- rhombohedral W₂V₃ [No. 166]: DFT-PBEsol (remark: without LO-TO splitting) highest optical phonon frequency at Γ 282 1/cm
- orthorhombic CdCa₂O₃ [No. 71]: DFT-PBEsol (remark: without LO-TO splitting) highest optical phonon frequency at Γ 410 1/cm
- hexagonal DyO₃H₃: DFT-r2SCAN (remark: without LO-TO splitting) highest optical phonon frequency at Γ 3797 1/cm [lab value: highest zone-centre phonon = 3600 cm⁻¹ (powder, Raman)]
- Sc4Co [I4/m], -0.5% biaxial strain in the (100) plane: DFT-PBEsol (remark: without LO-TO splitting) highest optical phonon frequency at Γ 239 1/cm
- Na5Tb4Si4O16F [I-4]: DFT-r2SCAN (remark: without LO-TO splitting) highest optical phonon frequency at Γ 975 1/cm
- tetragonal HgCdBe₂Se₄ [No. 121]: DFT-PBEsol (remark: without LO-TO splitting) highest optical phonon frequency at Γ 489 1/cm
- trigonal AgScSe₂ [No. 156]: MACE-MPA-0 (machine-learned potential) (remark: without LO-TO splitting) highest optical phonon frequency at Γ 243 1/cm
- cubic ScGd₃O [No. 221], +2.4% (001) biaxial strain: MACE-MPA-0 (machine-learned potential) (remark: not the ground state; without LO-TO splitting) highest optical phonon frequency at Γ 332 1/cm
- trigonal InCu₂LaO₄ [No. 164]: DFT-r2SCAN (remark: without LO-TO splitting) highest optical phonon frequency at Γ 709 1/cm
- SrYCuTe2Se [Cmcm]: r2SCAN+rVV10 (remark: without LO-TO splitting) highest optical phonon frequency at Γ 186 1/cm
- tetragonal CdBeGe₂As₄ [No. 82]: PET-OMat-S (machine-learned potential) (remark: without LO-TO splitting) highest optical phonon frequency at Γ 465 1/cm
- ZrTiPd2Si2 [R3m]: DFT-PBEsol (remark: without LO-TO splitting) highest optical phonon frequency at Γ 321 1/cm
- BaCa3Zn4Ge4 [C2/m], -2.4% uniaxial strain along [001]: DFT-r2SCAN (remark: without LO-TO splitting) highest optical phonon frequency at Γ 249 1/cm
- PbGe6S2Se5 [C2/m]: PET-MAD-S 1.6 (machine-learned potential) (remark: without LO-TO splitting) highest optical phonon frequency at Γ 264 1/cm
- CrB-type YSi [Cmcm], -3% uniaxial strain along [010]: DFT-r2SCAN (remark: without LO-TO splitting) highest optical phonon frequency at Γ 356 1/cm
- cubic LaBa₂AsO₆ [No. 225]: DFT-r2SCAN (remark: without LO-TO splitting) highest optical phonon frequency at Γ 737 1/cm
- triclinic V₄CrMnO₁₂ [No. 1]: r2SCAN+U (remark: without LO-TO splitting) highest optical phonon frequency at Γ 935 1/cm
- tetragonal ZnCdSr [No. 129]: DFT-PBEsol (remark: without LO-TO splitting) highest optical phonon frequency at Γ 139 1/cm
- tetragonal Pt₅IrNb₂ [No. 139]: PET-OMat-S (machine-learned potential) (remark: without LO-TO splitting) highest optical phonon frequency at Γ 168 1/cm
- monoclinic SnSi₂Ge₃ [No. 8], -1% (001) biaxial strain: GFN1-xTB (tight binding) (remark: without LO-TO splitting) highest optical phonon frequency at Γ 418 1/cm
- monoclinic AuCsS₃ [No. 15]: r2SCAN+rVV10 (remark: without LO-TO splitting) highest optical phonon frequency at Γ 434 1/cm
- rhombohedral Zn₃Cd₂S₃Te₂ [No. 160]: DFT-PBEsol (remark: without LO-TO splitting) highest optical phonon frequency at Γ 322 1/cm
- Y3AsS6 [Cmc21]: DFT-r2SCAN (remark: has imaginary modes; without LO-TO splitting) highest optical phonon frequency at Γ 363 1/cm
- layered LiMoO2 [R-3m], at 6 GPa: DFT-PBEsol (remark: without LO-TO splitting) highest optical phonon frequency at Γ 673 1/cm
- B3N2Sb [P3m1]: DFT-PBEsol (remark: without LO-TO splitting) highest optical phonon frequency at Γ 1035 1/cm
- rhombohedral RhScF₆ [No. 148]: DFT-r2SCAN (remark: without LO-TO splitting) highest optical phonon frequency at Γ 629 1/cm
- tetragonal Rb₂TeCl₄I₂ [No. 87]: PET-OMat-S (machine-learned potential) (remark: without LO-TO splitting) highest optical phonon frequency at Γ 250 1/cm
- VRuCoSi3 [R3m]: SevenNet-0 (machine-learned potential) (remark: without LO-TO splitting) highest optical phonon frequency at Γ 314 1/cm
- tetragonal Bi₂CuLu [No. 129]: SevenNet-0 (machine-learned potential) (remark: without LO-TO splitting) highest optical phonon frequency at Γ 127 1/cm
- hexagonal V₃Mg₂O₈ [No. 186]: r2SCAN+U (remark: has imaginary modes; without LO-TO splitting) highest optical phonon frequency at Γ 748 1/cm
- monoclinic TaCaBO₅ [No. 15]: DFT-r2SCAN (remark: has imaginary modes; without LO-TO splitting) highest optical phonon frequency at Γ 1006 1/cm
- tetragonal ZrCu₂Sb₂O₄Se₂ [No. 139]: DFT-r2SCAN (remark: has imaginary modes; without LO-TO splitting) highest optical phonon frequency at Γ 580 1/cm